Measurements on BN (hexagonal layered, P63/mmc) find a smallest direct gap of 6.36 eV (film, 300 K, photocurrent excitation spectroscopy). At the rVV10 level, BN in P-6m2 shows a calculated minimum direct band gap of 4.428 eV.

At the hybrid DFT (HSE06) level, PbHf3O8 in Immm, no. 71 (-3% equibiaxial strain in (001)) shows a calculated minimum direct band gap of 3.534 eV.